formula & symmetry & system & method & atomic volume [Å^3/atom] & observed \\
\hline
CaF2-type CoSi$_2$ & - & at a pressure of 10 GPa & GGA-PBE & 12 & CoSi2 (Fm-3m) at ambient pressure: volume 12.87 Å³/atom (diffraction) \\
In$_2$GaN$_3$ & P-3m1, trigonal & - & GGA-PBEsol & 12 & - \\
Sc$_3$BC$_4$ & Immm, orthorhombic & - & r²SCAN & 10 & - \\
InGa$_3$As$_2$P$_2$ & Pm, monoclinic & 4/4 SL & PET-OMAD-S (machine-learned potential) & 23 & - \\
ZrSiO4 & I41/amd & at 5 GPa & GGA-PBEsol & 11 & ZrSiO4 (I41/amd) at ambient pressure: volume 10.90 Å³/atom (diffraction) \\
TlY$_2$GaS$_4$ & R-3m, rhombohedral & - & HSE & 25 & - \\
Ga3AlP4 & P3m1 & - & GFN1-xTB (tight binding) & 22 & - \\
CH10O4N2S2 & P1 & no spin & r2SCAN+D4 & 9 & - \\
Cu & Fm-3m & - & MEAM (force field) & 12 & volume 11.81 Å³/atom (diffraction) \\
InAlPAs & Pmm2 & -1.5% biaxial strain in the (001) plane & r2SCAN+D4 & 24 & - \\
AlBN$_2$ & P3m1, trigonal & - & GGA-PBE & 8 & - \\
PdAs$_2$O$_6$ & P-31m, trigonal & - & r2SCAN+rVV10 & 10 & - \\
W$_7$Ti & P-4m2, tetragonal & - & r²SCAN & 16 & - \\
AuCu3-type YIn$_3$ & - & - & GGA-PBEsol & 24 & volume 24.33 Å³/atom (diffraction) \\
Mn6Pd6Ge5 & P-62m & - & r²SCAN & 15 & - \\
Sr$_2$Zn$_3$ & Cmcm, orthorhombic & - & GGA-PBEsol & 27 & - \\